## Al8Si (I4/mmm), Cd substituting for Al (next to 10 Al and 2 Si), 1 in 64
r2SCAN+SOC results
N(E) within ~0.4 eV of EF: 0.380 states/eV per atom

## spinel cobalt(II) chromite (Fd-3m)
PBEsol+DMFT at 600 K, paramagnetic results
largest unscreened (instantaneous) local moment along one axis within DMFT: 3.06 μB
largest dynamically screened local magnetic moment along a single axis in the paramagnetic phase (DMFT): 2.92 μB
paramagnetic bandgap Eg calculated with DMFT: 2.8 eV
experiment: band gap 2.5 eV (single crystal, 10 K, optical conductivity onset from reflectivity)

## Co3Al4 (R-3m)
r2SCAN results
interband part of Im ε(ω) at a photon energy of 0.5 eV: 95
interband part of Im ε(ω) at a photon energy of 0.75 eV: 49
interband part of Im ε(ω) at a photon energy of 1 eV: 30
interband part of Im ε(ω) at a photon energy of 1.25 eV: 22
interband part of Im ε(ω) at a photon energy of 1.5 eV: 19
interband part of Im ε(ω) at a photon energy of 2 eV: 14

## lanthanum carbonate fluoride (P-62m)
r2SCAN+rVV10 results
ΔEf: -2.98 eV/atom

## AgIn3P2Te2 (P-4m2), Sr on Ag's site, in the growth that favours it most
r2SCAN+rVV10 with HSE06 band edges results
E_form (EF at midgap): 1.24 eV

## amorphous Ga42Si30W20In8 oxide
r2SCAN+rVV10 results
remark: a learned potential made the glass; the cells have voids; this method failed its lab check; its conductivities tend to be low
Allen-Feldman thermal conductivity at 100 K: 0.328 W m-1 K-1
Allen-Feldman thermal conductivity at 150 K: 0.419 W m-1 K-1
Allen-Feldman thermal conductivity at 200 K: 0.477 W m-1 K-1
Allen-Feldman thermal conductivity at 250 K: 0.518 W m-1 K-1
Allen-Feldman thermal conductivity at 400 K: 0.589 W m-1 K-1
Allen-Feldman thermal conductivity at 500 K: 0.614 W m-1 K-1

## Al2TeO6 (P42/mnm)
r2SCAN results
total magnetic moment per atom: 0.00 μB per atom

## InTa3N6 (C2/m), treated as non-magnetic
r2SCAN results
atomic volume: 13.3 A^3/atom